Simulation summary

formula & symmetry & system & theory & result & observed \\
\hline
LaCuOSe & P4/nmm, #129 & using the LaCuOTe cell parameters & DD-RSH-CAM+SOC & calculated smallest direct gap 2.624 eV & unstrained LaCuOSe (P4/nmm): band gap = 2.8 eV (powder, diffuse reflectance absorption edge) \\
Na2CuPS4 & I-4 & - & HSE06 & calculated smallest direct gap 3.480 eV; hole conductivity effective mass (directional harmonic mean) 1.575 m_e & - \\
YOBr & R$\bar{3}$m, #166 & using the YOCl cell parameters & HSE06+D3 & calculated smallest direct gap 5.517 eV & - \\
C20H10N4S2 & P-1 & - & TPSSh & calculated smallest direct gap 1.371 eV & - \\
Sr3MoO6 & P21/c & at 8 GPa & DD-r2SCANH & calculated smallest direct gap 4.680 eV & - \\
CuAlS$_{2}$ & P$\bar{4}$m2, #115 & - & DD-RSH-CAM & calculated smallest direct gap 3.352 eV & CuAlS2 (chalcopyrite, I-42d): band gap = 3.5 eV (direct) \\
brownmillerite-type Sr$_{2}$In$_{2}$O$_{5}$ & - & +1.6% strain along the [100] axis, no transverse cell relaxation & HSE06 & calculated smallest direct gap 2.248 eV & - \\
AgGa$_{2}$SbSe$_{2}$ & I$\bar{4}$m2, #119 & using the AgGa$_{2}$AsSe$_{2}$ cell parameters & HSE06 & calculated smallest direct gap 0.464 eV & - \\
Zn$_{2}$PN$_{3}$ & Cmce, #64 & - & DD-PBE0 & calculated smallest direct gap 2.891 eV; median optical excitation energy 8.734 eV & - \\
CsGeS$_{3}$ & P$\bar{1}$, #2 & - & PBE0 & calculated smallest direct gap 3.372 eV & - \\
KBH$_{4}$(1 0 0) & P4$_{2}$/nmc, #137 & film 4.6 angstroms in thickness & HISS & calculated smallest direct gap 7.205 eV & - \\
In$_{5}$GaSe$_{3}$S$_{3}$ & P3m1, #156 & ε$_{biax}$ = +2.25% in the (0001) plane & HSE06+D3(BJ) & calculated smallest direct gap 0.920 eV; E$_{strain}$ 7.988 meV per atom; mean in-plane stress σ$_{∥}$ (positive = tensile) 2.124 GPa & - \\
LuScTe$_{2}$BrCl & Pmm2, #25 & +3% biaxial strain in (001), no Poisson relaxation & LDA & calculated smallest direct gap 0.962 eV & - \\
BaCrO4 & I41/a & at 2.5 GPa & PBEsol & calculated smallest direct gap 2.582 eV & BaCrO4 (Pnma) at ambient pressure: band gap = 2.6 eV \\
Al$_{2}$S$_{2}$Se & I4$_{1}$md, #109 & - & r²SCAN & calculated smallest direct gap 3.511 eV & - \\
Ga6AlN7 & I-4m2 & - & HSE06 & calculated smallest direct gap 3.321 eV & - \\